Calculated properties

[r2SCAN meta-GGA] trigonal Ba10(PO4)6S in P-3: electron density of states mass = 1.4 m_e, effective density of conduction states at 300 K = 4.2e+19 per cm³, distance to the next conduction band = 1.44 eV, hole mass = 17 m_e, hole density of states mass = 12 m_e, effective density of valence states at 300 K = 1.1e+21 per cm³
[r2SCAN with HSE06 band edges] monoclinic calcium bismuth oxide CaBi2O4 in C2/m, Mn_Ca defect (remark: further charges may be stable): zero phonon line (hole capture at charge +1) = 1.83 eV, relaxation energy (hole capture at charge +1) = 1.28 eV, mean phonon energy (hole capture at charge +1) = 41 meV, lower bound on the Huang Rhys factor (hole capture at charge +1) = 31.1, classical barrier to nonradiative capture (hole capture at charge +1) = 0.06 eV
[r2SCAN meta-GGA] YHf2Rh2 in I4/mmm: reflectance (450 nm) = 43 %, reflectance (550 nm) = 49 %, reflectance (633 nm) = 52 %, reflectance (650 nm) = 51 %
[vdW-DF2] rhombohedral silver oxide Ag2O in R-3m, under biaxial strain of +2.4% in the (0001) plane: volume = 17.0 Å³ per atom; vs expt.: unstrained Ag2O (Pn-3m): volume 17.98 Å³/atom (diffraction)
[r2SCAN meta-GGA] rhombohedral yttrium magnesium titanium sulfide Y3Mg2TiS8 in R-3m: other spins edge below the valence band top = 1.31 eV, other spins edge above the conduction band bottom = 0.40 eV
[r2SCAN meta-GGA] monoclinic silver fluoride Ag2F3 in C2/c: elastic constant (C11) = 52.9 GPa, elastic constant (C12) = 46.4 GPa, elastic constant (C13) = 58.5 GPa, elastic constant (C22) = 79.5 GPa, elastic constant (C23) = 67.3 GPa, elastic constant (C33) = 114 GPa
[r2SCAN+rVV10] monoclinic strontium lanthanum iodide SrLaI5 in P21/m: formation energy = -1.80 eV per atom
[r2SCAN with spin–orbit coupling] monoclinic ordered K0.5Na0.5YCl4 in P2/m: valence spin splitting = 0.00 meV, valence spin splitting coefficient α = 0.00 eV Å, conduction spin splitting = 0.00 meV, conduction spin splitting coefficient α = 0.00 eV Å
[r2SCAN meta-GGA] rhombohedral intermetallic BaCuGa2 in R-3m: elastic constant (C11) = 110 GPa, elastic constant (C12) = 35.1 GPa, elastic constant (C13) = 22.7 GPa, elastic constant (C33) = 93.1 GPa, elastic constant (C44) = 22.3 GPa, elastic constant (C14) = 11.0 GPa
[r2SCAN meta-GGA] tetragonal rubidium potassium niobium oxide Rb2KNbO4 in I-42m, Ba_K defect, 1 out of 4 (remark: doubtful): net spin moment of the cell = 0.185 μB, largest spin moment on one atom = 0.018 μB
[r2SCAN+rVV10] orthorhombic GaGeI in Cmcm: nearest neighbours (Ga–Ge) = 2.44 Å, nearest neighbours (Ga–I) = 2.72 Å
[r2SCAN meta-GGA] orthorhombic intermetallic LaPd2Al10 in Fmmm: shear modulus = 49 GPa, Young's modulus = 126 GPa
[r2SCAN meta-GGA] trigonal palladium iridium fluoride PdIr2F9 in P321: mean Bader basin volume (Pd) = 16.4 Å³, mean Bader basin volume (Ir) = 12.8 Å³, mean Bader basin volume (F) = 13.4 Å³
[HSE06 hybrid DFT] monoclinic ZnSbO2Cl in P21/m: calculated band gap = 3.90 eV
[r2SCAN meta-GGA] La2Ir3Ge5 in Ibam: nearest neighbours (Ir–Ge) = 2.44 Å, nearest neighbours (La–Ge) = 3.05 Å
[PBEsol+DMFT] tetragonal tantalum niobium carbide Ta4NbC4 in I4/m: largest lasting moment of a d shell in the paramagnet = 0.121 μB, largest instantaneous moment of a d shell = 1.679 μB, mass enhancement of the quasiparticles = 1.037
[r2SCAN meta-GGA] hexagonal lithium gold arsenide Li2AuAs in P63/mmc: formation energy = -0.63 eV per atom
[r2SCAN+rVV10] RbZnUTe3 in P21/m: mean Bader basin volume (Rb) = 29.2 Å³, mean Bader basin volume (Zn) = 16.3 Å³, mean Bader basin volume (U) = 24.1 Å³, mean Bader basin volume (Te) = 47.2 Å³
[HSE06 hybrid DFT] ordered Hf0.5Zr0.5O2 in Pc, H_i–Y_Zr pair, ordered alloy: metastable transition level above valence band (0/-1) = 5.43 eV, metastable transition level below conduction band (0/-1) = 0.15 eV, metastable transition level above valence band (-1/-2) = 2.63 eV, metastable transition level below conduction band (-1/-2) = 2.95 eV
[r2SCAN meta-GGA] BaGaSn in P63/mmc: interband ε2 (3 eV) = 14, interband ε2 (5 eV) = 7.1
[r2SCAN meta-GGA] V6SnGe in Pm-3: plasma frequency = 2.56 eV, rms Fermi velocity = 1.65 ×10⁵ m/s, resistivity times mean free path = 13.9 ×10⁻¹⁶ Ω m², spin polarisation of current = 0.0 %
[HSE06 hybrid DFT] Pd2GeSi in Pmc21: formation energy = -0.59 eV per atom
[r2SCAN meta-GGA] cubic Sc4As3Se in Pm-3m, spin-orbit: if heavy: phonon-limited resistivity at 300 K along the best direction in r2SCAN, with any correction for spin-orbit coupling = 18.18 μΩ cm, ratio of the highest to the lowest resistivity by direction in r2SCAN, with any correction for spin-orbit coupling = 1.00, phonon-limited resistivity at 77 K by Ziman's formula = 1.84 μΩ cm, rise of the phonon-limited resistivity with temperature at 300 K in r2SCAN, with any correction for spin-orbit coupling = 0.386 % per K, Drude lifetime of the electrons at 300 K in r2SCAN, with any correction for spin-orbit coupling = 19.8 fs, plasma energy in r2SCAN, with any correction for spin-orbit coupling = 3.68 eV
[r2SCAN meta-GGA] tetragonal Ca2GeB2O7 in P-421m, temp. 600 K: cubic forces at classical thermal displacements percent of harmonic = 18, four phonon percent of heat carrying phonons scattering = 9, tunnelling percent of conductivity = 20
[r2SCAN with spin–orbit coupling] Sb2Se2S in R3m, holes (remark: The undoped crystal's own electrons and holes change the coefficient by 10 μV/K or more up to 10¹⁸ per cm³ at 600 K and up to 10¹⁹ at 900 K, and the second set's often at heavier doping and lower temperature too. Those values hang on the gap, and on giving electrons and holes the same relaxation time. r2SCAN usually makes a gap too narrow. HSE06 gives these bands a gap of 0.55 eV): Seebeck coefficient at 600 K (doping 1e+18 per cm³) = 314 μV/K, Seebeck coefficient at 600 K (doping 1e+19 per cm³) = 450 μV/K, Seebeck coefficient at 600 K (doping 1e+20 per cm³) = 269 μV/K, Seebeck coefficient at 600 K (doping 1e+21 per cm³) = 104 μV/K
[DD-RSH-CAM] chalcopyrite ZnGeAs2, H_i defect: transition level above valence band (+1/-1) = 0.84 eV, transition level below conduction band (+1/-1) = 0.33 eV
[PBEsol+DMFT] tetragonal intermetallic BaMn2Bi2 in I4/mmm: calculated band gap = 0.00 eV
[r2SCAN+rVV10 with HSE06 band edges] orthorhombic intermetallic Ba2ZnBi2 in Ibam, Tb_Ba defect, at the defect's most favorable μ limit: formation energy with Fermi level at valence band top (charge +1) = 0.77 eV, formation energy with Fermi level at valence band top (charge 0) = 1.30 eV
[r2SCAN+rVV10] monolayer ZrS3 on HfN(100) (remark: the sheet didn't stay whole): unrelaxed work of separation = 4.63 J/m², spacing = 2.52 Å, work function of the contact = 2.31 eV, change of vacuum level on adding the sheet = 2.49 eV
[r2SCAN+rVV10] In(110)/NiWO4(010) stack: shortest distance across = 2.34 Å, interface dipole = -0.516 eV
[r2SCAN meta-GGA] CaIrO3 in R-3c: width of hyperbolic range = 0.00 eV, mean interband ε2 from 800 to 2500 nm = 4.7
[r2SCAN+U] orthorhombic lead cadmium nickel oxide PbCdNiO4 in Imma: energy above hull = 3 meV/atom, density = 7.90 g/cm³, formation energy with spin-orbit coupling = -1.180 eV/atom